Calculated properties

| Crystal | Space group | Case | Method | Remark | Result | experimental value |
|---|---|---|---|---|---|---|
| monoclinic InGaZnO<sub>4</sub> | P2/m | Mg–Zn complex (Mg<sub>Zn</sub>–Zn<sub>Ga</sub>), alloy in an ordered configuration | PBE0 | - | charge-state transition level (−/0) referenced to the VBM 1.00 eV | - |
| trigonal RbGeIO<sub>6</sub> | P312 | 600 K | r2SCAN | - | upper cut-off frequency enclosing 50% of the integrated spectral thermal conductivity κ(ω) 91 1/cm; upper cut-off frequency enclosing 90% of the integrated spectral thermal conductivity κ(ω) 305 1/cm | - |
| TiOsIrAl | F-43m | - | r2SCAN | without LO-TO splitting | highest optical phonon frequency at Γ 335 1/cm | - |
| orthorhombic PbS | Pnma | - | r2SCAN+rVV10 | - | mean Pb on-site force constant 65 N/m; mean S on-site force constant 69 N/m | - |
| Y9In3N2 | P-3m1 | - | r2SCAN | - | N-site V<sub>zz</sub> 0.01 ×10²¹ V/m² | - |
| trigonal RbLiPdF<sub>6</sub> | P312 | - | r2SCAN | - | unsigned quadrupole coupling constant (QCC) of Li 0.012 MHz; maximum lithium nuclear quadrupole resonance (NQR) frequency 0.006 MHz; F-site V<sub>zz</sub> 21.2 ×10²¹ V/m²; η<sub>Q</sub>(F) 0.12 | - |
| ThHg2 | P63/mmc | - | r2SCAN | - | incompressibility 88 GPa | - |
| monoclinic NiIr<sub>5</sub>Ga<sub>6</sub> | P2/m | - | r2SCAN | - | ⟨V<sub>Bader</sub>⟩(Ni) 11.9 Å^3; ⟨V<sub>Bader</sub>⟩(Ir) 18.1 Å^3; ⟨V<sub>Bader</sub>⟩(Ga) 10.2 Å^3 | - |
| YIrGe | P4/nmm | - | r2SCAN | - | real relative permittivity (n² − k²) at 633 nm 12; dielectric loss factor ε″ at 633 nm wavelength 18 | - |
| monoclinic C<sub>12</sub>H<sub>14</sub>AgF<sub>6</sub>N<sub>6</sub>P | C2/c | - | r2SCAN+rVV10 | - | band gap pressure coefficient -62.3 meV/GPa; calculated change in band gap per unit volumetric strain 1.17 eV; calculated volume deformation potential of the minimum direct band gap 1.50 eV; bulk modulus of elasticity 18.7 GPa | - |
| 6H-SiC | P6<sub>3</sub>mc | - | r2SCAN | - | temperature derivative of the valence band maximum energy at 300 K without thermal expansion 0.11 meV/K; fixed-lattice zero-point renormalisation of the valence band edge 113 meV; VBM renormalization at 300 K without thermal expansion 129 meV | - |
| monoclinic LaWO<sub>4</sub>F | C2/m | - | r2SCAN | - | La-site V<sub>zz</sub> -9.90 ×10²¹ V/m²; η<sub>Q</sub>(La) 0.04; unsigned quadrupole coupling constant (QCC) of La 49.3 MHz; maximum lanthanum nuclear quadrupole resonance (NQR) frequency 10.6 MHz; W-site V<sub>zz</sub> 16.4 ×10²¹ V/m²; η<sub>Q</sub>(W) 0.41 | - |
| orthorhombic MgB<sub>4</sub>O<sub>7</sub> | Cmcm | - | r2SCAN | - | root-mean-square displacement of magnesium atoms along a at 298 K 0.067 Å; b-axis RMS displacement of Mg at 298 K 0.069 Å; square root of the c-axis mean-square displacement (MSD) of Mg at 298 K 0.064 Å; root-mean-square displacement of boron atoms along a at 298 K 0.058 Å; b-axis RMS displacement of B at 298 K 0.058 Å; square root of the c-axis mean-square displacement (MSD) of B at 298 K 0.057 Å | - |
| orthorhombic V<sub>2</sub>IrPd | Pmmn | 193Ir Mössbauer effect | r2SCAN | - | Ir isomer shift δ (vs. Ir metal) 1.55 mm/s | - |
| orthorhombic ScZr<sub>5</sub>Be<sub>2</sub>B<sub>10</sub> | Amm2 | spin-orbit: if heavy | phonons alone in r2SCAN, at 300 K | - | phonon-limited electrical resistivity at 300 K 10.46 uOhm cm; electron λ<sub>mfp</sub> (300 K, r2SCAN, any SOC correction applied) 17.3 nm | - |
| tetragonal Cs<sub>2</sub>WClBr<sub>5</sub> | I4mm | Na incorporated on the Cs sublattice (Na<sub>Cs</sub>), 1-in-8 replacement | r2SCAN | - | electronic DOS in a window of about ±0.4 eV centered on the Fermi energy 0.847 states/eV per atom | - |
| orthorhombic Au<sub>2</sub>Cu<sub>3</sub>NiGa<sub>2</sub> | Amm2 | - | MACE-MPA-0 (machine-learned potential) | - | E<sub>f</sub> -0.10 eV atom⁻¹ | - |
| β-Ga<sub>2</sub>O<sub>3</sub> | C2/m | Cl–Zn complex (Cl<sub>O</sub>–Zn<sub>Ga</sub>) | r2SCAN | - | binding energy E<sub>b</sub> ((Cl<sub>O</sub>–Zn<sub>Ga</sub>)<sup>•</sup> from Cl<sub>O</sub><sup>•</sup> + Zn<sub>Ga</sub><sup>×</sup>, positive means attraction) 0.58 eV; binding energy E<sub>b</sub> ((Cl<sub>O</sub>–Zn<sub>Ga</sub>)<sup>×</sup> from Cl<sub>O</sub><sup>•</sup> + Zn<sub>Ga</sub>′, positive means attraction) 1.02 eV | - |
| triclinic PuP<sub>4</sub>O<sub>12</sub> | P-1 | - | r2SCAN | - | formation energy relative to the convex hull 0.0 meV/atom; cohesive energy 5.53 eV atom⁻¹; calculated density 4.19 g/cm3; formation energy with SOC -2.545 eV atom⁻¹ | - |
| orthorhombic InGaSe<sub>3</sub> | Cmc2<sub>1</sub> | - | r2SCAN+rVV10 | - | effective mass of electrons in the layer plane 0.16 m₀; electron DOS mass m<sub>de</sub> 0.15 m₀; 300 K effective density of conduction-band states N<sub>C</sub> 1.5e+18 per cm³; energy separation to the next conduction band 0.64 eV; effective mass of a hole (m*<sub>h</sub>) 0.80 m₀; hole effective mass parallel to the layers 1.3 m₀ | - |
| C7H8N2O3S | P-1 | - | r2SCAN+rVV10 | - | bulk/shear modulus ratio 1.91; longitudinal speed of sound 4.22 km/s; transverse speed of sound 2.34 km/s; average acoustic velocity 2.61 km/s; Debye temperature θ<sub>D</sub> 369 K; minimal lattice thermal conductivity (k<sub>min</sub>) 1.1 W m⁻¹ K⁻¹ | - |
| monoclinic BaBi<sub>2</sub>B<sub>4</sub>O<sub>10</sub> | P2<sub>1</sub>/c | Pr incorporated on the Bi sublattice (Pr<sub>Bi</sub>), 4e site (0.48, 0.18, 0.62) | r2SCAN with HSE06 band edges | further charges may be stable | N<sub>unpaired</sub> (excluding 4f, q = +1) 1; N<sub>unpaired</sub> (excluding 4f, q = 0) 0.00 | - |
| monoclinic Pd<sub>2</sub>PtAg<sub>2</sub>Au<sub>2</sub> | C2/m | - | r2SCAN | - | palladium 4d occupation number per atom 9.4; barycentre of the filled part of the Pd 4d band referenced to the Fermi energy -2.21 eV; platinum 5d occupation number per atom 9.2; barycentre of the filled part of the Pt 5d band referenced to the Fermi energy -2.35 eV; silver 4d occupation number per atom 9.8; barycentre of the filled part of the Ag 4d band referenced to the Fermi energy -4.35 eV | - |
| Zr3Rh2PdAlIn2 | Amm2 | +1% biaxial strain in the (001) plane | rev-vdW-DF2 | - | electronic DOS in a window of about ±0.2 eV centered on the Fermi energy 0.539 states/eV per atom | - |
| trigonal Sn<sub>3</sub>VS<sub>7</sub>Te | P3m1 | - | rVV10+SOC | - | net magnetization 0.10 μB per atom | - |
| rhombohedral Bi<sub>6</sub>MoO<sub>12</sub> | R-3 | - | r2SCAN | - | unsigned quadrupole coupling constant (QCC) of Mo 0.308 MHz; maximum molybdenum nuclear quadrupole resonance (NQR) frequency 0.092 MHz | - |
| rhombohedral WCo<sub>3</sub>Si<sub>4</sub> | R3 | - | r2SCAN | - | electronic DOS in a window of about ±0.2 eV centered on the Fermi energy 0.708 states/eV per atom | - |
| Sc3PdPt2 | P4/mmm | - | r2SCAN | - | ρλ figure of merit along the worst transport axis 8.42 ×10⁻¹⁶ Ω m² | - |
| B2 SrO | - | - | r2SCAN | - | cell volume per atom 14.9 Å3/atom | SrO (Fm-3m): volume = 17.19 Å³/atom (298 K, diffraction) |
| monoclinic SnGe<sub>2</sub>Te<sub>3</sub> | Cm | - | phonons at Γ and the response to a field (r2SCAN+rVV10) | - | DC dielectric constant specified in the AMSET settings 111.3; effective polar optical phonon energy ħω_po 18 meV | - |
| tetragonal Sc<sub>12</sub>ZrAl<sub>3</sub> | P4/mmm | - | r2SCAN | - | electronic DOS at the Fermi energy 0.84 per eV per atom | - |
| NaBr(100) [Fm-3m]/Ba<sub>3</sub>TiS<sub>5</sub>(001) [I4/mcm] interface | - | - | r2SCAN+rVV10 | - | W<sub>sep</sub> 0.336 J m⁻²; shortest interatomic distance across the interface 2.69 Å; interface dipole potential -0.151 eV | - |